DFT results

compound	space group	system	experimental value	theory	remark	result
YPtSn	F-43m	-	-	PBEsol	-	ΔH<sub>f</sub> -1.04 eV atom⁻¹
Mo	Im-3m	+1.6% biaxial strain in the (111) plane, other dimensions held	unstrained Mo (Im-3m): band gap 0 eV (a metal, no gap)	HSE06	-	calculated band gap 0.00 eV
orthorhombic AgNbO<sub>3</sub>	Pbcm, #57	-	band gap 2.8 eV (polycrystal, UV-vis absorption)	HSE06	-	calculated minimum direct band gap 3.21 eV; calculated fundamental gap including spin–orbit effects 3.12 eV
Ba<sub>3</sub>Bi<sub>2</sub>TeO<sub>9</sub>	P-3c1, #165	-	-	r2SCAN	-	most intense Raman peak 657 cm^-1; strongest Raman peak area as % of total spectral area 53; Raman scattering efficiency of the most intense mode 2100 ×10⁻⁹ per cm per sr; total Raman scattering efficiency S 4000 ×10⁻⁹ per cm per sr; average electronic permittivity ε<sub>el</sub> 5.01
Mg<sub>6</sub>Pd<sub>2</sub>In	Immm, #71	-	-	r2SCAN	-	bare Drude plasma energy 4.64 eV; lowest of the three principal unscreened plasma energies 4.20 eV; lowest plasmon excitation energy 10.48 eV; negative of the ratio of the real to the imaginary part of the permittivity at 633 nm 1.4; total solar absorptance of an opaque surface 21 %; daylight transmission at 10 nm thickness 27 %
Ba<sub>2</sub>LaCu<sub>3</sub>O<sub>6</sub>	P4/mmm, #123	-	-	r2SCAN+U	-	number of electrons in occupied 5p states per Ba atom 5.9; band center ε_5p − E<sub>VBM</sub> of occupied Ba states -11.40 eV; number of electrons in occupied 5d states per La atom 1.2; band center ε_5d − E<sub>VBM</sub> of occupied La states -3.31 eV; number of electrons in occupied 4f states per La atom 0.3; band center ε_4f − E<sub>VBM</sub> of occupied La states -2.08 eV
AgRhS<sub>2</sub>	P2<sub>1</sub>/m, #11	-	-	r2SCAN	-	effective hole mass along a direction tilted 7° from the normal to the a–b plane 0.96 m_e; b-axis hole effective mass 1.6 m_e; hole effective mass at 7° from the a axis 1.8 m_e
La<sub>3</sub>YZr<sub>4</sub>O<sub>14</sub>	R-3m, #166	-	-	r2SCAN	-	single-crystal elastic constant C11 285 GPa; single-crystal elastic constant C12 110 GPa; single-crystal elastic constant C13 111 GPa; single-crystal elastic constant C33 306 GPa; single-crystal elastic constant C44 92.2 GPa; single-crystal elastic constant C14 1.9 GPa
YFeRu	Imma	-	-	r2SCAN	metallic, and in good metals electrons carry most of the heat	K/G 2.90; longitudinal wave speed c<sub>L</sub> 4.92 km/s; transverse sound velocity 2.39 km/s; average sound velocity 2.68 km/s; Debye temperature (Θ<sub>D</sub>) 309 K; minimum lattice thermal conductivity 0.81 W/m-K
ZrCuAgAl	F-43m	-	-	r2SCAN	-	V/N 16.5 Å³/atom
VNi<sub>2</sub>Pt	I4/mmm, #139	-	-	r2SCAN	-	real part ε<sub>1</sub> of the complex permittivity for 633 nm light -3.0; ε<sub>2</sub> at 633 nm 48
CuSn<sub>2</sub>	R-3m, #166	in the unit cell of AuSn<sub>2</sub>	-	r2SCAN+rVV10	-	ρλ along the c-axis 13.05 10⁻¹⁶ Ω m²
NbRuAs	F-43m	-	-	rSCAN	-	directional harmonic mean hole mass ⟨1/m<sub>h</sub>*⟩⁻¹ 0.611 m_e
BaLuP<sub>2</sub>O<sub>8</sub>	P-3m1, #164	-	-	MACE-MPA-0 (machine-learned potential)	without LO-TO splitting	highest Γ-point phonon frequency 969 cm^-1
HfZnGa	C2/m	-	-	r2SCAN	-	interband contribution to ε<sub>2</sub> at 3 eV 17; interband contribution to ε<sub>2</sub> at 5 eV 15
CaSn2S3	I4/mmm	holes	-	r2SCAN+SOC	The undoped crystal's own electrons and holes change the coefficient by 10 μV/K or more up to 10¹⁹ per cm³ at 600 K and up to 10¹⁹ at 900 K, and the second set's often at heavier doping and lower temperature too. Those values hang on the gap, and on giving electrons and holes the same relaxation time. r2SCAN usually makes a gap too narrow. HSE06 gives these bands a gap of 0.47 eV	S (300 K, doping 1e+18 cm⁻³) 366 uV/K; S (300 K, doping 1e+19 cm⁻³) 184 uV/K; S (300 K, doping 1e+20 cm⁻³) 61 uV/K
ZnGaAsS	R3m, #160	p-type conduction	-	HSE06+SOC	-	maximum PF/τ at 300 K 5.5 ×10¹⁰ W/(m K² s); maximum PF/τ at 600 K 19 ×10¹⁰ W/(m K² s); maximum PF/τ at 900 K 35 ×10¹⁰ W/(m K² s)
Ca<sub>4</sub>Pd<sub>4</sub>AsP<sub>3</sub>	Fmm2, #42	-	-	PET-OMat-S (machine-learned potential)	-	polycrystalline transverse sound velocity 2.199 km/s; Debye temperature from elastic wave velocities 267.4 K
Sc<sub>2</sub>ZrZn<sub>9</sub>	R-3m, #166	-	-	r2SCAN	-	log-log slope of magnetic moment versus volume 1.04; B 101 GPa
FeRh<sub>2</sub>S<sub>4</sub>	Fd-3m, #227	-	-	r2SCAN	-	calculated density 5.35 g/cm^3
C<sub>15</sub>H<sub>13</sub>Br<sub>2</sub>ClN<sub>2</sub>O<sub>3</sub>	P-1, #2	-	-	r2SCAN+rVV10	-	principal component of the electric field gradient at the chlorine site 35.1 ×10²¹ V/m²; asymmetry parameter η of the Cl EFG tensor 0.06; unsigned quadrupole coupling constant (QCC) of Cl 69.3 MHz; highest Cl NQR frequency 34.7 MHz
(100)-oriented InGaNSb surface	Pmn2<sub>1</sub>, #31	d<sub>slab</sub> = 11.5 Å	-	HSE06	doubtful: it includes the strain energy of another functional's geometry	γ<sub>surf</sub> 0.16 J/m²
NbO<sub>2</sub>Br	P4/n, #85	-	-	r2SCAN	-	net spin moment 0.00 μB/atom
Nd<sub>3</sub>AgSiS<sub>7</sub>	P6<sub>3</sub>, #173	-	-	r2SCAN shifted to the HSE06 gap	-	n(0) 2.56; high-frequency dielectric constant 6.55; real part of the complex refractive index at 589 nm 2.71; long-wavelength birefringence 0.044; Δn(589 nm) 0.061; Abbe value 13